Calculated properties

crystal; space group; case; method; calculated band gap [eV]; expt.
Au4Cd3Zr2; P-3m1, no. 164; -; HSEsol; 0.00; -
YCm3(PO4)4; Cm, no. 8; -; HSE06; 7.02; -
IrOs2; Cmcm, no. 63; -; r2SCAN; 0.00; -
W3Mo4; I4/mmm; -; PBEsol; 0.00; -
Ag2Ni2O5; Fmmm; -; r²SCAN+U; 0.00; -
ordered Mg0.5Cd0.5S; P3m1, no. 156; lattice parameters set to MgZnS2 values; GW (G0W0 from HSE06); 4.09; -
KO2Tl; P63/mmc, no. 194; -; HSE06; 2.11; -
ordered Ba0.5Sr0.5CaZnTe3; Amm2, no. 38; -; HISS; 2.44; -
α-O7Si2Y2; -; -1% strain applied along the [001] axis; HSE06; 6.53; -
AuIn2; Fm-3m, no. 225; +3.6% shear, axes [001] and [110]; LDA; 0.00; unstrained AuIn2 (Fm-3m): band gap 0 eV (a metal, no gap)
Ge2HfNbSb2; P4mm, no. 99; -; r2SCAN; 0.00; -
NiSc3Zn2; Cmmm, no. 65; (010) face, t_film = 20.6 Å; WC; 0.00; -
ordered Ba0.75Sr2.25AlO4F; P422, no. 89; -; HSE06; 6.06; -
AgAuSn; F-43m, no. 216; -; rSCAN; 0.00; -
AlCsCuF6; Imma, no. 74; -; HSE06; 4.66; -
ordered Hf0.5Zr0.5S2; P2/m, no. 10; -; mTASK; 2.00; -